crystal, symmetry, case, measured, method, result
Mg₃IrSn₃, "P6₃/mmc, #194", 193Ir Mössbauer effect, -, DFT-r2SCAN, isomer shift at Ir nuclei with respect to a metallic Ir absorber 0.03 mm/s
chalcopyrite silver gallium disulfide, "I4̄2d, #122", -, electronic permittivity = 5.7 (chalcopyrite), DFT-r2SCAN, position of the strongest Raman peak 289 cm⁻¹; integrated intensity of the strongest Raman line as a percentage of the total 60; Raman efficiency dS/dΩ of the most intense line 2400 ×10⁻⁹ per cm per sr; Raman scattering efficiency integrated over the whole spectrum 4000 ×10⁻⁹ per cm per sr; average ion-clamped dielectric constant 6.24
Tl2HfTe3O12, R-3m, -, -, DFT-r2SCAN, principal component of the electric field gradient at the thallium site -1.03 ×10²¹ V/m²; thallium electric field gradient (EFG) asymmetry parameter 0.00; principal component of the electric field gradient at the hafnium site -8.87 ×10²¹ V/m²; hafnium electric field gradient (EFG) asymmetry parameter 0.00; magnitude of the Hf quadrupole coupling constant 723 MHz; highest nuclear quadrupole resonance frequency of hafnium 155 MHz
SrCu4P2, R-3m, -, -, PET-OMat-S (machine-learned potential), softest optical mode frequency at q = 0 (negative if unstable) 78.52 cm⁻¹
monoclinic zirconium(IV) oxide, "P2₁/c, #14", small hole polaron, -, DFT-r2SCAN, self-trapping energy EST 0.38 eV; trap level above the valence band edge 1.26 eV; lattice distortion energy 0.88 eV; migration barrier 0.06 eV
K₂TlUBr₆, "C2/m, #12", -, -, r2SCAN+U, hole effective mass along [010] 15 m₀; hole mass parallel to the c-axis 19 m₀
Li₂Pt₃B, "P4₃32, #212", -, a = 6.755 Å (diffraction), RPBE, lattice constant a 6.878 Å
Tl₄As, "P4/nbm, #125", -, -, r2SCAN+rVV10, DOS(EF) 0.35 per eV per atom